With r²SCAN, we obtain for Al7Rh5Sc6 [No. 193] an electronic DOS at the Fermi energy of 0.49 per eV per atom. Calculations on BeHg2Te3 [No. 44] with r²SCAN yield a formation enthalpy of -0.26 eV per atom. Calculations on Mo2V3Nb [No. 123] with r²SCAN yield an average Bader volume of Nb of 17.6 Å^3, an average Bader volume of V of 11.5 Å^3 and an average Bader volume of Mo of 18.1 Å^3. With r²SCAN, we obtain for the 119Sn Mössbauer spectrum of Sn4GaPt3La2 [No. 115] a ⟨δ⟩ relative to CaSnO3 or SnO2 of 1.66 mm/s. With r²SCAN, we obtain for LaCsTe2 [No. 194] a unit-cell parameter a of 4.763 Å and a unit-cell edge length c of 17.84 Å. Calculations on CdCa2As2 [No. 8] with r2SCAN+rVV10 yield a volume of 24.6 A^3/atom. Experimentally, it has a volume of 25.00 Å³/atom (296 K, diffraction). Calculations on Ta2Mn4O9 [No. 9] with r2SCAN+U yield a maximum local spin magnetic moment μ_spin within a sphere of 4.17 μ_B, a mean spin splitting ⟨ΔEs⟩ of the filled bands (topmost 1 eV) of 0.022 eV, a mean spin splitting ⟨ΔEs⟩ of the empty bands (lowest 1 eV) of 0.025 eV and an energy of the most stable non-altermagnetic spin configuration with respect to the most stable altermagnetic one of 1.0 meV per magnetic atom. When Ta2Mn4O9 (trigonal corundum-derived, P-3c1) is measured, the ordered moment is 4.8 μB (for Mn, 1 K, powder neutron diffraction). Calculations on InIr8La3 [No. 160] with r²SCAN yield an electric field gradient Vzz at In of -1.46 ×10²¹ V/m², an EFG asymmetry parameter η at the In site of 0.00, an In NQCC (absolute value) of 27.2 MHz and a maximum indium nuclear quadrupole resonance (NQR) frequency of 4.54 MHz. With r²SCAN, we obtain for NbFeRuZn [I-4m2] a maximum local spin magnetic moment μ_spin within a sphere of 2.70 μ_B. Calculations on CoZnAgF6 [No. 9] with r2SCAN+U yield an elastic constant C11 of 109 GPa, an elastic constant C12 of 74.1 GPa, an elastic constant C13 of 40.5 GPa, an elastic constant C22 of 107 GPa, an elastic constant C23 of 40.1 GPa and an elastic constant C33 of 46.8 GPa. With r²SCAN, we obtain for Ni4PdCo3 [No. 12] ((100) in-plane biaxial strain of +2%, no out-of-plane cell relaxation) a density of states N(E) averaged over approximately EF ± 0.2 eV of 0.941 states/eV per atom, a DOS spin polarization near EF of -71.57 % and a highest spin moment of any atom of 1.986 μ_B. Calculations on Be on amorphous SiO2 with r2SCAN with HSE06 band edges (remark: a learned potential made the glass; doubtful) yield a barrier height ΦBp of 5.46 eV. Calculations on Pt12Mn3Ti [No. 123] with r²SCAN yield a K0 of 234 GPa. Calculations on C7H7N2O8Pr [No. 2] with r2SCAN+rVV10 shifted to the HSE06 gap (remark: 4f levels left out) yield a direct absorption onset at α = 1 μm⁻¹ of 4.52 eV, a theoretical absorption threshold measured from the band-gap energy of 0.10 eV, a direct absorption onset at α = 10 μm⁻¹ of 5.11 eV, a 589 nm absorption coefficient due to k-conserving transitions of 0.00 per μm and a limiting efficiency of a 0.5-micrometre-thick solar cell based on the direct absorption spectrum of 0.0 %. With HSE, we obtain for ordered In0.25Al0.75Sb [No. 139] a theoretical band gap of 0.00 eV. Calculations on RuGa2Sr6O12 [No. 12] with r²SCAN yield a formation enthalpy of -2.52 eV per atom. With r²SCAN, we obtain for AlGaPdSr [No. 160] an electric field gradient Vzz at Sr of -2.51 ×10²¹ V/m², an EFG asymmetry parameter η at the Sr site of 0.00, a Sr NQCC (absolute value) of 18.5 MHz, a maximum strontium nuclear quadrupole resonance (NQR) frequency of 3.09 MHz, an electric field gradient Vzz at Pd of 5.08 ×10²¹ V/m² and an EFG asymmetry parameter η at the Pd site of 0.00. With GGA-PBEsol, we obtain for RuLaBa2O6 [No. 148] (uniaxial [1-100] strain of -1.6%) a net magnetization of 0.30 μB per atom. With r²SCAN, we obtain for GaAgLa2 [No. 123] a reflectivity at 450 nm of 55 %, a reflectivity at 550 nm of 59 %, a reflectivity at 633 nm of 63 % and a reflectivity at 650 nm of 63 %. Calculations on Cu2TeS [R3m] with r²SCAN yield a formation enthalpy of -0.15 eV per atom. Calculations on Sc5Se6 [No. 12] with r²SCAN yield a K0 of 74 GPa. With r²SCAN, we obtain for SeO2 [Cc] (remark: signs depend on the cell's orientation) a second-order non-linear optical coefficient d11 of 9.42 pm/V, a second-order non-linear optical coefficient d31 of 3.14 pm/V, a second-order non-linear optical coefficient d33 of -1.03 pm/V, a second-order non-linear optical coefficient d12 of -0.84 pm/V, a second-order non-linear optical coefficient d13 of 0.83 pm/V and a second-order non-linear optical coefficient d32 of -0.71 pm/V. Calculations on As substituting for Al (As_Al) in gamma-titanium aluminide [No. 123] (x_As = 12.5%) with HSE12 yield a density of states N(E) averaged over approximately EF ± 0.4 eV of 0.431 states/eV per atom. Calculations on YZr2Cu4Si4 [Immm] with r²SCAN yield an imaginary part of the dielectric constant due to interband transitions at 0.5 eV of 38, an imaginary part of the dielectric constant due to interband transitions at 0.75 eV of 24, an imaginary part of the dielectric constant due to interband transitions at 1 eV of 19, an imaginary part of the dielectric constant due to interband transitions at 1.25 eV of 19, an imaginary part of the dielectric constant due to interband transitions at 1.5 eV of 21 and an imaginary part of the dielectric constant due to interband transitions at 2 eV of 22. With r²SCAN, we obtain for Bi4Pd2Ir [No. 12] an ε′(633 nm) of -9.4 and an imaginary part of the dielectric function at 633 nm of 23. Calculations on NpSi2 (neptunium disilicide) [No. 15] (uniaxial [010] strain of +3.6%) with GGA-PBEsol (remark: doubtful) yield an energy relative to the unstrained structure of 14.99 meV per atom. With r²SCAN, we obtain for HfIn2 [Pnma] an ε′(633 nm) of 5.3 and an imaginary part of the dielectric function at 633 nm of 24. With r2SCAN with HSE06 band edges, we obtain for N substituting for O (N_O) in Nb3Sc11O24 [No. 1] (position 1a, x/a = 0.44, y/b = 0.84, z/c = 0.76) a FWHM at 300 K of the luminescence from electron capture by a centre of charge 0 of 0.73 eV. With PET-MAD-S 1.6 (machine-learned potential), we obtain for TiNb3 [P4/nmm] a G_VRH of 12.82 GPa, a Hill Young's modulus EH of 37.03 GPa, an elastic stiffness coefficient c11 of 137.0 GPa, an elastic stiffness coefficient c12 of 103.9 GPa, an elastic stiffness coefficient c13 of 96.59 GPa and an elastic stiffness coefficient c33 of 136.2 GPa. As measured, Ti0.25Nb0.75 (alloy, Im-3m) has a Young's modulus of 104 GPa (298 K, dynamic impact). With r2SCAN+rVV10, we obtain for ordered LaTe0.2S0.8 [No. 71] a reflectivity at 450 nm of 19 %, a reflectivity at 550 nm of 18 %, a reflectivity at 633 nm of 51 % and a reflectivity at 650 nm of 57 %. With r²SCAN, we obtain for Mn3P [No. 63] a slope of ln(magnetic moment) vs. ln(volume) of 1.22 and a K of 101 GPa. With r2SCAN+rVV10, we obtain for C10H10N2O2S [No. 9] a shear elastic modulus of 3.3 GPa, a Young modulus of 9.0 GPa, a Poisson ratio of 0.37, a crystallographic density Dx of 1.48 g cm⁻³, a K of 10.9 GPa and a universal anisotropy of 5.6.